DFT results

According to DFT-PBEsol, CaMg2As2 [P-3m1] has a lowest zone-center optical phonon frequency (negative if imaginary) of 110.6 1/cm, a lattice thermal conductivity (κ_xx + κ_yy + κ_zz)/3 at 300 K of 5.814 W/mK, a κ_L perpendicular to c at 300 K of 6.069 W/mK, a κ_L along the c axis at 300 K of 5.302 W/mK and a directionally averaged lattice thermal conductivity at 300 K without isotope scattering of 5.880 W/mK.
At the DFT-r2SCAN level, tetragonal lanthanum oxychloride [P4/nmm] shows an a-axis length of 4.114 Å, a c of 6.939 Å, a volumetric mass density of 5.382 g/cm³ and a mean nearest-neighbour (NN) spacing of 2.648 Å. When LaOCl (P4/nmm) is measured, a = 4.119, c = 6.883 Å and the density is 5.41 g/cm³.
At the PBE+D3(BJ) level, a sheet of InTe [P63/mmc] (2 layers) shows a cleavage energy of 0.3 J/m².
According to DFT-PBE, ordered In0.5Al0.5N [P3m1] (remark: doubtful) has an ε_s of 11.
At the r2SCAN+rVV10 level, NaBeAsO4 [R-3m] shows a net magnetic moment μ of 0.0 μB per atom.
According to r2SCANh, AsP [P3m1] has a calculated energy band gap of 1.1 eV. Experiment gives AsP (alloy, Cmce) a band gap of 0.23 eV (FTIR absorption).
According to HSE06+D3, KOH·H2O [P21] has a calculated energy band gap of 6.4 eV.
At the DFT-r2SCAN level, tetragonal yttrium dicarbide shows an a-axis length of 3.676 Å, a c of 6.185 Å, a volumetric mass density of 4.488 g/cm³ and a mean nearest-neighbour (NN) spacing of 1.677 Å. Experiment gives it a = 3.661, c = 6.173 Å and a density of 4.528 g/cm³ (CaC2 type).
At the DFT-r2SCAN level, disodium tungstate (Na2WO4) [Fddd] shows a volume per atom of 15 Å³/atom. In experiments on Na2WO4 (Fd-3m), the volume is 13.59 Å³/atom (298 K, diffraction).
At the DFT-r2SCAN level, Ce2MnN3 [Immm] shows an enthalpy of formation of -1.5 eV atom⁻¹. In experiments on it, the formation enthalpy is -928 kJ/mol (oxide-melt drop solution calorimetry).
According to DFT-PBEsol, C54 TiSi2 [Fddd] has a volume per atom of 14 Å³/atom. Measurements on it find a volume of 14.14 Å³/atom (diffraction).
According to DFT-r2SCAN, Hf2Fe3Co3B4 [P6/mmm] has a volume per atom of 10 Å³/atom.
At the r2SCAN+rVV10 level, ThMgH6 [R-3m] shows a volume per atom of 10 Å³/atom.
According to constrained RPA (on PBEsol's bands without spin), Sr4MnO5 [R-3m] (bands: pbesol) has a constrained-RPA on-site interaction U for the frontier d manifold of 4.1 eV, a cRPA Hund's coupling J for the frontier d bands of 0.50 eV, a U_cRPA/W for the frontier d states of 1.72 and a ratio of the intersite electron-transfer energy cost to the hopping-induced orbital broadening of 3.65.
At the DFT-r2SCAN level, cubic Laves phase YPt2 shows a volumetric mass density of 14.23 g/cm³, a cohesive energy of the solid of 6.33 eV atom⁻¹ and a DOS(E_F) of 0.45 per eV per atom.
According to DFT-r2SCAN, SrGaAsO [P63mc] has a calculated E_P at the smallest direct gap of 12.94 eV and a calculated energy of the absorption threshold above the fundamental gap of 0.02 eV.